DFT results

DFT-PBE predicts that rutile SnO2 (P42/mnm) has a calculated VBM–CBM gap of 1.00 eV. In experiments on it, the band gap is 3.5 eV (n-type electrode).

DFT (r2SCAN) gives Tc2RuC (P63/mmc) a formation enthalpy of 0.03 eV per atom.

DFT (r2SCAN) gives Rh3Sn2Ge2 (I213) a formation enthalpy of -0.25 eV per atom.

hybrid DFT (HSE06) predicts that vaterite CaCO3 (Ama2 model) has a cell volume per atom of 12.5 Å³ per atom. In experiments on it, the volume is 12.22 Å³/atom (diffraction).

DFT-PBEsol gives NaZrReH6 (F-43m) a temperature coefficient of the bandgap dE_g/dT around 300 K, excluding thermal expansion of -0.952 meV/K, an ε∞ (PBEsol) of 9.4, a static dielectric constant (PBEsol) of 21.6 and a PBEsol mean polar optical phonon energy of 33 meV.

DFT (r2SCAN) gives LiCaNiF6 (C2/c) (remark: the magnetic order is undecided) a largest atomic magnetic moment of 0.84 μ_B.

r2SCAN+rVV10 gives Ni2SbTe2 (P63/mmc) a ρ of 7.88 g cm⁻³, a decomposition energy (negative if stable) of -29 meV per atom, an E_coh of 3.81 eV per atom and a total DOS at the Fermi energy of 0.43 per eV per atom.

DFT (r2SCAN) predicts that KNpO3 (Pm-3m) has a calculated Eg (direct) of 0.90 eV.

DFT-PBE gives Ce2Co5B2 (R-3m) a cell volume per atom of 12.4 Å³ per atom. When Ce2Co5B2 (P63/mmc) is measured, the volume is 12.58 Å³/atom (diffraction).

DFT (r2SCAN) predicts that Ag2BaGeS4 (I-42m) has a formation enthalpy of -0.93 eV per atom.

DFT-PBEsol gives AgPd3 (Pm-3m) a formation enthalpy of -0.02 eV per atom.

DFT (r2SCAN) gives NaLaO2 (P4/nmm) a high-frequency dielectric constant of 3.08, a lowest zone-center optical phonon frequency of 63 cm-1, a highest phonon frequency at Γ with the non-analytical term correction of 601 cm-1 and a total width of the hyperbolic bands of 225 cm-1.